- EuBa₃I₈ in I4/mmm: r²SCAN+rVV10 EFG Vzz (Eu) 0.007 ×10²¹ V/m², ηQ(Eu) 0.00, magnitude of e²qQ/h at the Eu site 0.155 MHz, highest ν_NQR(Eu) 0.047 MHz, EFG Vzz (I) 3.38 ×10²¹ V/m², ηQ(I) 0.12
- lithium perchlorate in Pnma: r2SCAN meta-GGA volume 11.8 Å³ per atom [experiment: volume = 11.91 Å³/atom (173 K, diffraction)]
- Hf3Zr3VBi2 in P-62m: r2SCAN meta-GGA magnetic polarization J 0.063 T, P(EF) 40 %
- Al₂Rh₄FeMg in P4/mmm: r2SCAN meta-GGA average Bader volume of Mg 4.7 Å3, average Bader volume of Fe 10.0 Å3, average Bader volume of Rh 20.4 Å3, average Bader volume of Al 5.8 Å3
- Zn₃Pt₂RhZr₂Y in Amm2: r2SCAN meta-GGA CIE L* 77, CIELAB a* -1, b* value 2, colour coordinate C* (CIELAB) 2
- MgAuInS2 in P3: r²SCAN+rVV10 theoretical Eg 0.00 eV
- Be3Hg3SeTe5 in P3m1: r2SCAN meta-GGA bulk modulus 49 GPa
- GaHfPt₂ in P6₃/mmc: r2SCAN meta-GGA EFG Vzz (Hf) -16.3 ×10²¹ V/m², ηQ(Hf) 0.00, magnitude of e²qQ/h at the Hf site 1328 MHz, highest ν_NQR(Hf) 285 MHz, EFG Vzz (Ga) 11.4 ×10²¹ V/m², ηQ(Ga) 0.00
- YSbS₃ in P2₁/m: HSE06 + spin-orbit coupling σ/τ (undoped, 900 K) 0.0021 ×10¹⁸ per Ω m s
- K5La4HO8 in P-1: r2SCAN meta-GGA bulk modulus 59 GPa
- C₁₂H₃₄B₁₂N₄ in P1̄: HSE06 hybrid DFT theoretical Eg 5.80 eV
- Sc₂BrCl₂ in C2/m: r²SCAN+rVV10 EFG Vzz (Br) 6.56 ×10²¹ V/m², ηQ(Br) 0.17, magnitude of e²qQ/h at the Br site 48.9 MHz, highest ν_NQR(Br) 24.6 MHz
- ZrAgRbTe₂S in P2₁/m: r²SCAN+rVV10 shifted to the HSE06 gap n (λ = 589 nm, E at 28° to a) 3.16, index of refraction at 589 nm for light polarized 50° from the c-axis 3.50, refractive index nb at 589 nm 3.86
- Ru₂NbHf in P4/mmm: r2SCAN meta-GGA density of states at the Fermi energy including spin-orbit interaction 0.83 per eV per atom, E_coh with spin-orbit coupling 6.67 eV atom⁻¹
- As₁₆S₁₇(011) surface in P2: r²SCAN+rVV10 surface energy per unit area 0.17 J m-2
- InNi₂Zr₂ in P4₂/mnm: r2SCAN meta-GGA D(EF) 0.57 per eV per atom